Calculated properties

r2SCAN predicts that La3Pt2AgIn3 (#189) has a cell volume per atom of 24.6 A^3/atom.

r2SCAN+U gives Ca3Fe4Mo6O24 (#2) a cell volume per atom of 14.8 A^3/atom.

r2SCAN predicts that NiCoAs2S2 (#4) has a cell volume per atom of 14.9 A^3/atom.

As measured, InF3 (R-3c) has a volume of 15.19 Å³/atom (diffraction). vdW-DF3-opt2 predicts that InF3 (R-3c) has a cell volume per atom of 14.4 A^3/atom.

r2SCANh predicts that La3AgIn2Se8 (#122) has a cell volume per atom of 28.2 A^3/atom.

PBEsol gives Zr2TiCo3Cu6 (#69) (biaxial ε_∥ = +1.6%, (001) plane) a cell volume per atom of 13.0 A^3/atom.

When ZnTe (F-43m) is measured, the volume is 28.22 Å³/atom (diffraction). r2SCAN+D3(BJ) gives ZnTe (#166) a cell volume per atom of 27.8 A^3/atom.

Experiment gives Ba2Cd (I4/mmm) a volume of 46.23 Å³/atom (diffraction). r2SCAN+rVV10 gives Ba2Cd (#139) a cell volume per atom of 45.9 A^3/atom.

r2SCAN+rVV10 gives KC4 (#71) a cell volume per atom of 19.0 A^3/atom.

r2SCAN predicts that W2Pt4Ni3 (C2/m) (-2.4% uniaxial strain along [100]) has a cell volume per atom of 13.6 A^3/atom.

r2SCAN gives Pt3InO6 (Cmmm) a cell volume per atom of 11.9 A^3/atom.

In the lab, Tl2Hg3Te4 (C2/c) shows a volume of 31.42 Å³/atom (293 K, diffraction). r2SCAN+rVV10 gives Tl2Hg3Te4 (#4) a cell volume per atom of 32.2 A^3/atom.

r2SCAN gives Y2Ga (#62) a cell volume per atom of 26.7 A^3/atom.

HSE06 gives LiHf2Cl6 (#162) (at a pressure of 1.5 GPa) a cell volume per atom of 21.0 A^3/atom.

Experiment gives KNbSe2 (P63/mmc) a volume of 22.34 Å³/atom (diffraction). r2SCAN gives KNbSe2 (#194) a cell volume per atom of 22.9 A^3/atom.

LDA gives Ag3Cu (#139) a cell volume per atom of 14.9 A^3/atom.

r2SCAN gives La2PdAg (#11) a cell volume per atom of 27.2 A^3/atom.

r2SCAN predicts that TaRuRhPd (#47) has a cell volume per atom of 14.6 A^3/atom.

r2SCAN gives CoNiSn4 (#166) a cell volume per atom of 19.6 A^3/atom.

r2SCAN predicts that Rb2Na3IO6 (#12) has a cell volume per atom of 15.1 A^3/atom.

r2SCAN+rVV10 gives Na2Zr(OH)6 (#147) a cell volume per atom of 9.4 A^3/atom.

r2SCAN predicts that PrZn3MnN4 (#87) has a cell volume per atom of 12.3 A^3/atom.

r2SCAN predicts that Ge5Sn (#164) has a cell volume per atom of 24.8 A^3/atom.

r2SCAN gives Pd6Ag2S (#225) a cell volume per atom of 16.0 A^3/atom.

PBEsol predicts that KLuTe2 (#194) has a cell volume per atom of 33.2 A^3/atom.

r2SCAN+rVV10 predicts that InSbTe3 (#11) has a cell volume per atom of 32.3 A^3/atom.

r2SCAN+rVV10 predicts that C30H2F20O4Pt (#2) has a cell volume per atom of 11.7 A^3/atom.

SevenNet-0 (machine-learned potential) gives ordered Pb3CdTe0.5S0.5Se3 (#107) a cell volume per atom of 29.0 A^3/atom.

r2SCAN gives K2ZnSi (#63) a cell volume per atom of 30.5 A^3/atom.

PBEsol gives In5GaP3Sb3 (#156) a cell volume per atom of 28.9 A^3/atom.

r2SCAN gives CdBeS2 (#122) a cell volume per atom of 19.1 A^3/atom.

r2SCAN predicts that Er3Pd8Sb4 (Fm-3m) has a cell volume per atom of 18.9 A^3/atom.